DFT results

r2SCAN+rVV10 gives melt-quenched amorphous H₀.₄₅Si₀.₄B₀.₁₅ (2.130 g/cm3) (remark: a learned potential made the glass) an E-modulus of 99.6 GPa, a CN_avg of 4.44, a mean bond length ⟨d⟩ of 2.161 Å, a formation energy of 0.223 eV per atom and a hydrostatic pressure P of 8.3 GPa.
r2SCAN gives triclinic Au2 Co2 Y5 [#2] an electronic density of states N(E_F) with SO coupling of 0.76 per eV per atom.
r2SCAN predicts that hexagonal Be5 Sc1 [#191] has a 3d orbital population per Sc atom (occupied states) of 1.7 and a scandium 3d band centre (filled states only, Fermi level at zero) of -1.74 eV.
r2SCAN predicts that tetragonal Ag1 Ca5 Pt4 [#123] has a 5d orbital population per Pt atom (occupied states) of 9.5, a platinum 5d band centre (filled states only, Fermi level at zero) of -2.65 eV, a 4d orbital population per Ag atom (occupied states) of 9.9 and a silver 4d band centre (filled states only, Fermi level at zero) of -5.06 eV.
r2SCAN predicts that a Be₅Au/gallium phosphide (110) Schottky junction has a specific interfacial energy of 1.07 J/m2.
r2SCAN gives rhombohedral Al1 In1 O6 Sn1 Sr1 [#146] a min. optical phonon freq. at Γ (imag. as negative) of 132.3 cm⁻¹, a mean clamped-ion dielectric constant of 3.870, an orientationally averaged refractive index in the long-wavelength limit of 1.967 and a Δn (n_e − n_o) of -0.014.
r2SCAN+rVV10 gives the tetragonal lanthanum oxyfluoride (001)/tetragonal HgCdTe₂ (001) [zincblende (100)] interface an interfacial work of separation of 0.36 J/m2, a shortest film–substrate distance of 2.54 Å and an interface dipole potential of 0.60 eV.
r2SCAN gives trigonal F9 K3 Li2 Rh1 [#164] a formation energy from the elements of -2.69 eV per atom.
PET-OMAD-S+D3(BJ) (machine-learned potential) predicts that RbKPdBr4 [Pmmm] (remark: without LO-TO splitting) has a highest optical phonon frequency at Γ of 259 cm⁻¹.
r2SCAN + spin-orbit coupling predicts that free holes in orthorhombic O3 W1 [#19] has a maximum power factor per unit relaxation time (PF/τ) at 300 K of 17 ×10¹⁰ W/(m K² s), a maximum power factor per unit relaxation time (PF/τ) at 600 K of 43 ×10¹⁰ W/(m K² s) and a maximum power factor per unit relaxation time (PF/τ) at 900 K of 62 ×10¹⁰ W/(m K² s).
r2SCAN+rVV10 predicts that Ca2LaYSe4 [P2/m] has an elastic constant C44 of 56.3 GPa, an elastic constant C55 of 55.6 GPa, an elastic constant C66 of 41.9 GPa, an elastic constant C15 of -21.2 GPa, an elastic constant C25 of 21.8 GPa and an elastic constant C35 of 0.4 GPa.
r2SCAN gives monoclinic Cr3 P4 Rh1 [#6] an elastic constant C46 of -6.0 GPa.
r2SCAN gives rhombohedral In1 S2 Sc1 [#166] a ΔE(VB1–VB2) of 1.35 eV.
HSE06 + spin-orbit coupling predicts that electrons in MgSnSb2 [I-42d] has a peak thermoelectric power factor per relaxation time at 300 K for a thermopower magnitude of 100 μV/K or more of 8.7 ×10¹⁰ W/(m K² s).
Measurements on LiTaO3 (R3c) find a volume of 10.56 Å³/atom (diffraction). OFR2 predicts that LiNbO3-type LiTaO₃ has a volume of 10.5 A^3/atom.
r2SCAN gives the (001) surface of tetragonal Ba2 In7 Mg1 [#115] (In termination above MgIn) a WF of 4.11 eV.